In the gas phase, barium has an atomic electron affinity of 0.14 eV as a free atom. Lanthanum has an atomic electron affinity of 0.56 eV. The element cerium has an atomic electron affinity of 0.60 eV. The measured atomic electron affinity of praseodymium is 0.11 eV. The atomic electron affinity of neodymium is 0.097 eV. The element europium has an atomic electron affinity of 0.12 eV. The element gadolinium has an atomic electron affinity of 0.21 eV. Terbium has an atomic electron affinity of 0.13 eV. The measured atomic electron affinity of dysprosium is 0.015 eV. What is the atomic electron affinity of ytterbium? It is zero or negative, since the atom doesn't bind an extra electron.